Simulation summary

Q: What does r2SCAN give for Ba2Zn3Sn4Ge (P-4m2)?
A: The reflectance (450 nm) is 57 %, the reflectance (550 nm) is 57 %, the reflectance (633 nm) is 57 % and the reflectance (650 nm) is 58 %.

Q: What does r²SCAN+U give for CrPbCsF<sub>6</sub> (Imma)?
A: The mean field temperature is 16 K, the Curie Weiss temperature is -16 K, the magnon bandwidth is 2.8 meV and the fastest magnon speed is 1.6 km/s.

Q: What does r²SCAN+U give for CrF2 (P21/c)?
A: The electrons per atom (filled shells, Cr 3d) is 4.3, the band centre from the valence band top (filled shells, Cr 3d) is -1.65 eV, the electrons per atom (filled shells, F 2p) is 5.7 and the band centre from the valence band top (filled shells, F 2p) is -6.25 eV.

Task: estimate the r²SCAN+rVV10 result for ZrMgBa<sub>2</sub>Se<sub>5</sub> (Cmc2<sub>1</sub>) (T/K = 300).
Answer: frequency below which heat is carried in 100 nm grains (50%) 41 cm-1 and frequency below which heat is carried in 100 nm grains (90%) 98 cm-1

Task: estimate the r²SCAN+rVV10 shifted to the HSE06 gap result for PaPm<sub>2</sub>Rb<sub>2</sub>Se<sub>6</sub> (C2/m).
Answer: refractive index at 589 nm (perpendicular to the ab plane) 2.15, refractive index at 589 nm (along b) 2.54 and refractive index at 589 nm (along a) 2.54

Task: estimate the r²SCAN with HSE06 band edges result for a C<sub>N</sub> center in CaSiN<sub>2</sub> (Pbca) (Wyckoff 8c, x = 0.15, y = 0.72, z = 0.04).
Answer: unpaired electrons (charge +1) 2, unpaired electrons (charge 0) 1 and unpaired electrons (charge -1) 0.00

Q: What does r2SCAN give for RhCrAs (P-62m)?
A: The rms displacement along one axis at 0 K (Cr) is 0.047 Å, the rms displacement along one axis at 0 K (Rh) is 0.036 Å and the rms displacement along one axis at 0 K (As) is 0.038 Å.

Q: What does r2SCAN give for recoil-free γ-ray resonance absorption by ruthenium-99 in RuScLaGe<sub>2</sub> (I-4m2)?
A: The isomer shift against Ru metal (Ru) is -0.46 mm/s, the quadrupole coupling (Ru) is 0.00 mm/s, the field gradient Vzz (Ru) is 0.059 ×10²¹ V/m² and the field gradient's asymmetry (Ru) is 0.00.

Task: estimate the r²SCAN+rVV10 result for In<sub>2</sub>ScTlCl<sub>6</sub> (R-3).
Answer: mean Bader basin volume (Tl) 31.8 Å³, mean Bader basin volume (Sc) 9.5 Å³, mean Bader basin volume (In) 33.1 Å³ and mean Bader basin volume (Cl) 30.6 Å³

Task: estimate the r2SCAN result for PbHf<sub>2</sub>C (P6<sub>3</sub>/mmc).
Answer: electrons per atom (filled shells, Hf 5d) 3.0, electrons per atom (filled shells, Pb 6s) 1.5, band centre from the Fermi level (filled shells, Pb 6s) -9.27 eV, electrons per atom (filled shells, Pb 6p) 2.7, band centre from the Fermi level (filled shells, Pb 6p) -3.25 eV and electrons per atom (filled shells, C 2p) 3.3

Task: estimate the r²SCAN+rVV10 result for Zr<sub>3</sub>CO<sub>4</sub> (P2<sub>1</sub>/m).
Answer: volume 12.0 Å³/atom

Task: estimate the MACE-MPA-0 (machine-learned potential) result for ZnCo<sub>4</sub>Nb<sub>3</sub> (R-3m).
Answer: bulk modulus 185 GPa

Q: What does r²SCAN+rVV10 give for Bi<sub>2</sub>InMg<sub>2</sub> (P4/mbm)?
A: The reflectance (450 nm) is 69 %, the reflectance (550 nm) is 71 %, the reflectance (633 nm) is 67 % and the reflectance (650 nm) is 66 %.

Q: What does r²SCAN+D4 give for α-As<sub>2</sub>Te<sub>3</sub> (C2/m)?
A: The volume is 29.6 Å³/atom.
In the lab, it shows a volume of 28.47 Å³/atom (diffraction).

Q: What does r2SCAN give for RhRuV (P6<sub>3</sub>/mmc)?
A: The absorption of a small sphere in water (400 to 700 nm) is 5.4 μm²/μm³ and the absorption of a small sphere in water (700 to 1350 nm) is 1.8 μm²/μm³.

Task: estimate the r2SCAN result for Mn10Si9BN20 (I-4).
Answer: bulk modulus 198 GPa

Task: estimate the PBEsol result for RhCoTi<sub>4</sub> (P4/mmm).
Answer: density of states within about 0.4 eV of the Fermi level 0.837 states/eV per atom

Task: estimate the r2SCAN result for M'-type TaYO<sub>4</sub>.
Answer: vibrational free energy (50 K) 68 meV/atom, vibrational free energy (100 K) 67 meV/atom, vibrational free energy (200 K) 58 meV/atom, vibrational free energy (298 K) 42 meV/atom, vibrational free energy (600 K) -43 meV/atom and vibrational free energy (1000 K) -211 meV/atom

Q: What does HSE06 give for IrHg<sub>2</sub>Br<sub>8</sub> (C2/m)?
A: The sizes of the largest moments within atomic spheres (Ir) is 0.54 μB.

Task: estimate the r²SCAN+rVV10 result for C<sub>17</sub>H<sub>22</sub>N<sub>2</sub>O<sub>2</sub> (P1).
Answer: bulk over shear modulus 2.44, longitudinal sound speed 4.27 km/s, transverse sound speed 2.20 km/s, mean sound speed 2.46 km/s, Debye temperature 363 K and minimum lattice thermal conductivity 1.2 W/(m K)

Task: estimate the r2SCAN result for AlReSi(102) surface (P4/nmm).
Answer: surface energy 2.62 J/m2

Task: estimate the r²SCAN+rVV10 result for amorphous Al0.54Hf0.32Ta0.14Ox (remark: a learned potential made the glass).
Answer: Cahill-Pohl minimum thermal conductivity at 300 K 1.1 W/(m K), Cahill-Pohl minimum thermal conductivity at high temperature 1.2 W/(m K), longitudinal speed of sound 5.50 km/s and transverse speed of sound 2.96 km/s

Q: What does HSE06 give for C18H17FN2O (P-1)?
A: The calculated least direct gap is 3.50 eV and the calculated band gap with spin-orbit coupling is 3.50 eV.

Task: estimate the r2SCAN result for Ni2Cu (P-3m1).
Answer: reflectance (450 nm) 61 %, reflectance (550 nm) 67 %, reflectance (633 nm) 69 % and reflectance (650 nm) 69 %

Task: estimate the r2SCAN result for MgAl2O4 spinel (Fd-3m).
Answer: Frohlich coupling (hole) 7.2 and Frohlich coupling (electron) 1.6

Q: What does DD-RSH-CAM give for a V<sub>P</sub> center in HgP<sub>2</sub> (Pna2<sub>1</sub>) (4a site at (0.01, 0.73, 0.15)) (remark: further charges may be stable)?
A: The transition level above valence band (+1/0) is 0.77 eV, the transition level below conduction band (+1/0) is 1.12 eV, the transition level above valence band (0/-1) is 0.86 eV and the transition level below conduction band (0/-1) is 1.03 eV.

Q: What does r2SCAN give for GaBiCa<sub>2</sub>O<sub>6</sub> (P2<sub>1</sub>/c)?
A: The mean Bader charge (Ca) is 1.60 e, the mean Bader charge (Bi) is 2.57 e, the mean Bader charge (Ga) is 2.02 e and the mean Bader charge (O) is -1.30 e.

Q: What does r2SCAN give for Gd<sub>3</sub>N<sub>2</sub>S (P-3m1)?
A: The daylight through a 10 nm film is 80 %, the width of hyperbolic range is 0.32 eV and the mean interband ε2 from 800 to 2500 nm is 8.2.

Q: What does HSE06 + spin-orbit coupling give for p-type carriers in ScNaS<sub>2</sub> (R-3m)?
A: The Seebeck coefficient at 900 K (doping 1e+18 per cm³) is 697 μV/K, the Seebeck coefficient at 900 K (doping 1e+19 per cm³) is 500 μV/K, the Seebeck coefficient at 900 K (doping 1e+20 per cm³) is 305 μV/K and the Seebeck coefficient at 900 K (doping 1e+21 per cm³) is 132 μV/K.

Task: estimate the HSE06 result for VFeBiO<sub>5</sub> (P-1).
Answer: calculated least direct gap 2.23 eV and calculated band gap with spin-orbit coupling 2.11 eV

Q: What does PBEsol give for Cd3ZnTe4 (Amm2) (+1.5% uniaxial strain along [100])?
A: The energy relative to the unstrained cell is 0.976 meV/atom and the uniaxial stress, positive in tension is 0.639 GPa.

Task: estimate the GW (G0W0 from r²SCAN) result for Na<sub>6</sub>H<sub>4</sub>ClF (C2/m).
Answer: calculated band gap 6.59 eV